Computed values

PET-OMAD-S (machine-learned potential) predicts that NbP (I4$_{1}$md, tetragonal) (at 3 GPa) has an elastic constant C44 of 94.02 GPa, a Poisson's ratio (Hill average) of 0.282, a longitudinal speed of sound in a polycrystal of 6.894 km/s, a transverse speed of sound in a polycrystal of 3.800 km/s and an elastic Debye temperature of 507.6 K. In the lab, NbP (tetragonal non-centrosymmetric, I41md) at ambient pressure shows a C44 of 109 GPa (single crystal, 77 K, ultrasound pulse-echo). DFT-PBEsol predicts that ZrHfSiGeO$_{8}$ (I$\bar{4}$, tetragonal) has an elastic constant C44 of 78.57 GPa, a highest zone-centre vibration of the computed cell of 837.6 cm⁻¹, an energy of mixing from HfZrGe2O8 and HfZrSi2O8 in the I-4 structure of 5.174 meV/atom, a Poisson's ratio (Hill average) of 0.319, a longitudinal speed of sound in a polycrystal of 7.301 km/s and a transverse speed of sound in a polycrystal of 3.764 km/s. PET-OMAD-S (machine-learned potential) predicts that chalcopyrite AlAgS$_{2}$ (I$\bar{4}$2d, tetragonal) has an elastic constant C44 of 20.47 GPa, a Poisson's ratio (Hill average) of 0.380, a longitudinal speed of sound in a polycrystal of 4.907 km/s, a transverse speed of sound in a polycrystal of 2.158 km/s and an elastic Debye temperature of 264.1 K. PET-OMat-S (machine-learned potential) gives Ga$_{2}$Y (P6/mmm, hexagonal) an elastic constant C44 of 55.72 GPa, a Poisson's ratio (Hill average) of 0.206, a longitudinal speed of sound in a polycrystal of 4.704 km/s, a transverse speed of sound in a polycrystal of 2.862 km/s and an elastic Debye temperature of 340.4 K. PW91 gives L12 Al$_{3}$Li an elastic constant C44 of 36.80 GPa, a Poisson's ratio (Hill average) of 0.238, a longitudinal speed of sound in a polycrystal of 7.197 km/s, a transverse speed of sound in a polycrystal of 4.218 km/s and an elastic Debye temperature of 547.6 K. PET-OMAD-S (machine-learned potential) gives Zn$_{2}$BaSi$_{2}$ (I4/mmm, tetragonal) an elastic constant C44 of 59.44 GPa, a Poisson's ratio (Hill average) of 0.223, a longitudinal speed of sound in a polycrystal of 4.819 km/s, a transverse speed of sound in a polycrystal of 2.876 km/s and an elastic Debye temperature of 350.3 K. MACE-MPA-0 (machine-learned potential) predicts that In$_{3}$Al$_{2}$As$_{4}$Bi (R3m, rhombohedral) has an elastic constant C44 of 14.34 GPa. PET-OMat-S (machine-learned potential) predicts that V$_{3}$S$_{2}$ (R32, rhombohedral) has an elastic constant C44 of 65.96 GPa, a Poisson's ratio (Hill average) of 0.340, a longitudinal speed of sound in a polycrystal of 6.340 km/s, a transverse speed of sound in a polycrystal of 3.122 km/s and an elastic Debye temperature of 429.1 K. PET-OMAD-S (machine-learned potential) gives Ga$_{3}$P$_{2}$Sb (P3m1, trigonal) an elastic constant C44 of 32.74 GPa, a Poisson's ratio (Hill average) of 0.269, a Vickers hardness (empirical estimate) of 5.447 GPa, a longitudinal speed of sound in a polycrystal of 4.878 km/s, a transverse speed of sound in a polycrystal of 2.742 km/s and an elastic Debye temperature of 321.0 K. DFT-PBE predicts that B2 AgCd (on the lattice of MgAg) has an elastic constant C44 of 55.98 GPa and a Poisson's ratio (Hill average) of 0.393. PET-OMAD-S (machine-learned potential) gives C40 TaSi$_{2}$ an elastic constant C44 of 119.8 GPa, a Poisson's ratio (Hill average) of 0.213, a longitudinal speed of sound in a polycrystal of 6.167 km/s, a transverse speed of sound in a polycrystal of 3.724 km/s and an elastic Debye temperature of 504.9 K. Experiment gives it a C44 of 143.7 GPa (295 K, resonant ultrasound spectroscopy), a Poisson's ratio of 0.19 (295 K, resonant ultrasound) and a Debye temperature of 552 K (from elastic constants by resonant ultrasound spectroscopy). DFT-PBEsol gives BiTlS$_{2}$ (R$\bar{3}$m, rhombohedral) (at 2 GPa) an elastic constant C44 of 39.85 GPa, a Poisson's ratio (Hill average) of 0.296, a longitudinal speed of sound in a polycrystal of 3.425 km/s, a transverse speed of sound in a polycrystal of 1.844 km/s and an elastic Debye temperature of 209.2 K.